Compound, Space group, Case, Theory, Volume per atom [Å³/atom], measured
SrB6, Pm-3m, -, r²SCAN, 10.5, -
K1 Li2 S1 Sb1 Se3, Cm, -, PET-MAD-S 1.6 (machine-learned potential), 26.6, -
Sc2NiGa, P4/mmm, -, r²SCAN, 17.2, -
tetragonal strontium zirconate, I4/mcm, -, r²SCAN, 14.0, SrZrO3 (Pnma): volume 13.79 Å³/atom (diffraction)
Ruddlesden-Popper Ba2ZrO4, I4/mmm, -, r²SCAN, 16.9, volume 17.16 Å³/atom (diffraction)
As1 Ba1 N4 P1, Cc, -, r²SCAN, 14.4, -
wurtzite AlP, P63mc, at 3 GPa, AM05, 19.9, -
Hf2 N6 Ti3 Zr1, C2/m, uniaxially strained by +1.6% along [100], MS1, 10.7, -
Br1 Cl5 Cs2 Ge1, I4mm, uniaxially strained by -0.8% along [110], HISS, 31.9, -
Au1 Pd2 Ta1, Fmmm, -, EAM (force field), 16.3, -
As1 In3 Se4 Zn1, P1, "39% unlike-species pairs, P1 ordering", PET-OMAD-S (machine-learned potential), 27.1, -
As2 Bi2 Hf3 Ti1, P-3m1, "50% unlike-species pairs, P-3m1 ordering", PET-MAD-S 1.6 (machine-learned potential), 21.7, -